formula  symmetry  system  experiment  functional  remark  result
AlBN2  P3m1  -  -  PBE+D3(BJ)  -  calculated widest gap in the density of states around EF 4.177 eV; calculated energy gap between occupied and unoccupied states 4.177 eV
chalcopyrite BeSiAs2  -  -  -  HSE06  -  calculated widest gap in the density of states around EF 1.677 eV; calculated energy gap between occupied and unoccupied states 1.677 eV
HgZnSSe  R3m  -  -  revPBE+D3(BJ)  -  calculated widest gap in the density of states around EF 0.349 eV; calculated energy gap between occupied and unoccupied states 0.349 eV
CuPt-ordered In0.5Ga0.5P  -  neutral Ga-on-In antisite defect, 28-atom cell  undoped In0.5Ga0.5P (CuPt-ordered, R3m): band gap = 1.85 eV (298 K, ordered alloy, smallest gap observed)  HSE06@PBE  -  calculated widest gap in the density of states around EF 1.688 eV; calculated energy gap between occupied and unoccupied states 1.688 eV
TiO2  Fd-3m  -  TiO2 (anatase, I41/amd): band gap = 3.2 eV  HSEsol  -  calculated widest gap in the density of states around EF 4.856 eV; calculated energy gap between occupied and unoccupied states 4.856 eV
sphalerite (ZnS)  -  -  band gap = 3.6 eV (β, 0 K)  HSE06@PBE  -  calculated widest gap in the density of states around EF 3.140 eV; calculated energy gap between occupied and unoccupied states 3.140 eV
InGa3P3As  P1  -  -  PBEsol  -  calculated widest gap in the density of states around EF 0.913 eV; calculated energy gap between occupied and unoccupied states 0.913 eV
BaTiO3  Pmm2  Nb on the Ti site, under -1% of biaxial strain in the (100) plane, 25% Nb  undoped BaTiO3 (P4mm): band gap = 3.2 eV  PBEsol  -  calculated widest gap in the density of states around EF 1.973 eV; calculated energy gap between occupied and unoccupied states 0.000 eV
In3GaSe3S  P3m1  -  -  rVV10  -  calculated widest gap in the density of states around EF 0.330 eV; calculated energy gap between occupied and unoccupied states 0.330 eV
ordered Sn0.2Si0.3Ge0.5  C2  neutral interstitial Ge, 30-atom cell  -  LDA  -  calculated widest gap in the density of states around EF 0.306 eV; calculated energy gap between occupied and unoccupied states 0.000 eV
GeSi7  P3m1  Sn substituting for Ge, 1 in 4  -  LDA  -  calculated widest gap in the density of states around EF 0.232 eV; calculated energy gap between occupied and unoccupied states 0.232 eV
3C-AlN  -  C on the N site, 1 in 27  undoped AlN (zincblende, F-43m): band gap = 5.4 eV (indirect)  PBEsol0  -  calculated widest gap in the density of states around EF 3.362 eV; calculated energy gap between occupied and unoccupied states 0.000 eV; net spin magnetisation per cell 1 μ_B; maximum local spin moment 0.386 μ_B
WMoSe3Te  P3m1  -  -  HSE06  -  calculated widest gap in the density of states around EF 1.079 eV; calculated energy gap between occupied and unoccupied states 1.079 eV
ordered AlP0.5As0.5  P3m1  neutral As vacancy (site 2 of 2), 32-atom cell  -  r2SCAN0  doubtful  calculated widest gap in the density of states around EF 0.858 eV; net spin magnetisation per cell 0.500 μ_B; maximum local spin moment 0.050 μ_B
ZnAl6SiN8  Pm  neutral Zn-on-N antisite defect (site 5 of 6), 32-atom cell  -  HSE03  -  calculated widest gap in the density of states around EF 1.698 eV; calculated energy gap between occupied and unoccupied states 0.879 eV; net spin magnetisation per cell 1 μ_B; maximum local spin moment 0.070 μ_B
ordered Cd0.4Zn0.6S  Cm  -  -  HSE06@PBE  -  calculated widest gap in the density of states around EF 2.330 eV; calculated energy gap between occupied and unoccupied states 2.330 eV
In4GaP3As2  Cm  -  -  HSE03  -  calculated widest gap in the density of states around EF 0.465 eV; calculated energy gap between occupied and unoccupied states 0.465 eV
Pb2AlTaO6  P4/mmm  W on the Ta site, 1 in 4  -  PBE  doubtful: the moment doesn't fit the electron count, so bands are partly filled on this k-mesh  calculated widest gap in the density of states around EF 1.103 eV; calculated energy gap between occupied and unoccupied states 0.000 eV
PbSnSeTe  R3m  -  -  r²SCAN  doubtful: this method may have relaxed the cell to another structure than the given one  calculated widest gap in the density of states around EF 0.643 eV; calculated energy gap between occupied and unoccupied states 0.643 eV
Hf5SiN8  F-43m  neutral Hf vacancy (4-fold site), 28-atom cell  -  HSE06  -  calculated widest gap in the density of states around EF 0.673 eV; calculated energy gap between occupied and unoccupied states 0.000 eV; net spin magnetisation per cell 2 μ_B; maximum local spin moment 0.415 μ_B